{"formula": "amorphous Si0.9Sc0.1O1.95 on GaN", "xc": "r2SCAN with hybrid band edges", "remark": "a learned potential made the glass", "valence band offset (barrier for holes from the semiconductor into the insulator) [eV]": 2.041}
{"formula": "tetragonal CuAuGa2Te4", "sg": "I-4", "xc": "r2SCAN+rVV10", "calculated minimum direct band gap with spin-orbit coupling [eV]": 0.19}
{"formula": "monoclinic SrMg2Si2", "sg": "P21/m", "xc": "r2SCAN", "mean net atomic charge of Sr from Bader analysis [e]": 1.35, "mean net atomic charge of Mg from Bader analysis [e]": 1.51, "mean net atomic charge of Si from Bader analysis [e]": -2.18}
{"formula": "CaGeO3", "sg": "R-3", "xc": "r2SCAN", "band-gap shift per unit pressure [meV/GPa]": 56.8, "calculated band-gap deformation potential dE_g/d ln V [eV]": -8.85, "calculated direct band gap deformation potential ∂Eg,dir/∂ln V [eV]": -9.70, "K [GPa]": 156, "experiment": "CaGeO3 (Pnma): bulk modulus 194.6 GPa (ultrasonic interferometry with synchrotron X-rays)"}
{"formula": "trigonal Hg5ZnSe5Te", "sg": "P3", "case": "+1% biaxial strain in the (0001) plane", "xc": "PET-MAD-S 1.6 (machine-learned potential)", "elastic strain energy [meV atom⁻¹]": 1.487, "average in-plane stress (tensile positive) [GPa]": 0.806}
{"formula": "orthorhombic SrNiPaS3", "sg": "Cmcm", "xc": "r2SCAN", "electron effective mass me* along the a direction [mₑ]": 1.2, "electron mass parallel to the c-axis [mₑ]": 4.0, "electron effective mass along the b axis [mₑ]": 4.7}
{"formula": "tetragonal Ba2Zr2O5", "sg": "P4/mmm", "xc": "r2SCAN", "ρ_calc [g cm⁻³]": 6.07, "ΔE vs. competing phases [meV atom⁻¹]": 95, "cohesive energy per atom [eV per atom]": 6.53, "Fermi-level density of states [per eV per atom]": 0.06}
{"formula": "Mg3SeS2", "sg": "Immm", "case": "V on Mg's site, site 4i at 0 0 0.33", "xc": "r2SCAN with HSE06 band edges", "ZPL energy for electron capture by the +1 charge state [eV]": 2.11, "E_rel (e⁻ capture at q = +1) [eV]": 0.47, "mean phonon energy Eph for capture of an electron by the +1 charge state [meV]": 36, "lower bound on the HR factor for electron capture at charge +1": 12.9, "classical energy barrier to non-radiative electron capture by the defect in charge state +1 [eV]": 1.42, "luminescence band maximum for radiative capture of an electron by the defect with charge +1 [eV]": 1.64}